When akimotoite (MgSiO3) in #148 (P = 12 GPa) is calculated with PET-OMAD-S (machine-learned potential), the C44 is 127.4 GPa, the ν_VRH is 0.261, the polycrystalline P-wave velocity is 10.53 km s⁻¹, the transverse elastic wave velocity in the polycrystal is 5.982 km s⁻¹ and the elastic Debye temperature θ_D is 974.7 K. Measurements on MgSiO3 (akimotoite, R-3) at ambient pressure find a Poisson's ratio of 0.24, a longitudinal speed of sound of 10.1 km/s and a transverse speed of sound of 5.89 km/s. Measurements on MgSiO3 (ilmenite structure, R-3) at ambient pressure find a C44 of 106 GPa (298 K). Measurements on MgSiO3 (ilmenite, R-3) at ambient pressure find a Debye temperature of 943 K (from elastic constants, from room-temperature mean sound velocity).
When AuCu3-type Sn3Y is calculated with PET-OMAD-S (machine-learned potential), the bulk modulus B is 60 GPa.
When hexagonal Sn5Cs in #191 is calculated with DFT-PBEsol, the magnetic moment per atom is 0.0 μ_B/atom.
We ran DFT-PBE on orthorhombic BeB2C2 in #57 (ISPIN = 1) and found that its formation energy from the elements is -0.1 eV atom⁻¹.
We ran PBEsol with the coupling to phonons on LiScIrGa in F-43m and found that its linear specific heat coefficient is 9.42 mJ/(mol K²).
When wurtzite ZnS ((0001)-plane biaxial strain: +0.75%) is calculated with DFT (LDA), the lowest optical phonon frequency at Γ (imaginary shown as negative) is 71.29 1/cm.
When monoclinic RbB2F7 in #5 is calculated with the Bethe-Salpeter equation (on r2SCAN's bands), the BSE binding energy of the lowest singlet exciton is 2.217 eV, the energy of the first bright exciton relative to the lowest singlet exciton is 209 meV, the total oscillator strength of the first bright excitonic transition is 0.13 per nm³, the oscillator strength of the first bright exciton along its strongest polarization direction is 0.4 per nm³ and the exciton singlet–triplet splitting is 141.0 meV.
When orthorhombic Nb7B4C4 in #71 is calculated with r2SCAN+rVV10, from the Fermi surface, the mean intraband plasma frequency is 3.69 eV.
We ran DFT-r2SCAN on tetragonal Os3Ge4As3 in #107 and found that its D_calc is 10.96 g/cc, its energy relative to competing phases is 70 meV/atom, its cohesive energy of the solid is 4.93 eV atom⁻¹ and its DOS at the Fermi level is 0.01 per eV per atom.
We ran DFT-r2SCAN on maxwellite-type NaFeSO4F and found that its D_calc is 3.40 g/cc, its energy relative to competing phases is 24 meV/atom and its cohesive energy of the solid is 4.50 eV atom⁻¹.
When CaGe2 in I41/amd is calculated with DFT-r2SCAN, the D_calc is 4.48 g/cc, the cohesive energy of the solid is 3.71 eV atom⁻¹ and the DOS at the Fermi level is 0.349 per eV per atom.
When monoclinic ZnMgO2 in #8 is calculated with HSE06@PBE, the calculated E_gap is 3.5 eV. Measurements on Mg0.5Zn0.5O (alloy) find a band gap of 4.5 eV (film, metastable solid solution).
When tetragonal ZnMgGd2 in #123 is calculated with DFT-PBE, the formation energy from the elements is -0.2 eV atom⁻¹.
We ran DFT-PBE on orthorhombic Sc3BN4 in #36 and found that its D_calc is 3.613 g/cc, its ⟨d_NN⟩ is 1.866 Å, its cell parameter a is 7.006 Å, its cell length b is 11.79 Å, its unit cell dimension c is 4.489 Å and its average distance from the Sc site to its 4 nearest neighbors is 2.159 Å.
When trigonal CuLi5I3Br3 in #157 is calculated with r2SCAN+D4, averaged at 300 K, the mean hole effective mass m_h* is 3.43 m0.
We ran r2SCAN+rVV10 on GeF2 in P212121 and found that its atomic volume is 15 Å^3/atom. As measured, it has a volume of 16.73 Å³/atom (diffraction).
When Li6Ca3Mg2O8 in R3m is calculated with DFT-r2SCAN, the D_calc is 2.94 g/cc and the cohesive energy of the solid is 4.73 eV atom⁻¹.
We ran DFT-r2SCAN on half-Heusler RhZrSb and found that its D_calc is 8.40 g/cc and its cohesive energy of the solid is 5.68 eV atom⁻¹.
When rhombohedral Cd2Mn2KP3 in #166 is calculated with r2SCAN+rVV10, the atomic volume is 22 Å^3/atom.
When CuAu-ordered Ga2PAs in #115 ((001)-plane biaxial strain: +2.25%) is calculated with DFT-PBEsol, the atomic volume is 22 Å^3/atom.
When Cu2O(SO4) in Fddd is calculated with DFT-r2SCAN, the D_calc is 4.47 g/cc and the cohesive energy of the solid is 4.18 eV atom⁻¹. When Cu2O(SO4) (dolerophanite, C2/m) is measured, the density is 4.17 g/cm³ (specific gravity).
We ran DFT-r2SCAN on rhombohedral Y2Ca3Te6 in #166 and found that its D_calc is 4.71 g/cc, its energy relative to competing phases is 34 meV/atom and its cohesive energy of the solid is 4.34 eV atom⁻¹.
We ran HSE06@PBE on wurtzite ZnSe in #186 and found that its calculated direct gap E_g,dir is 2.402 eV. When it is measured, the band gap is 2.8 eV (wurtzite, 300 K, direct).
When orthorhombic OsUBaO7 in #63 is calculated with r2SCAN+rVV10, the formation energy from the elements is -2.5 eV atom⁻¹.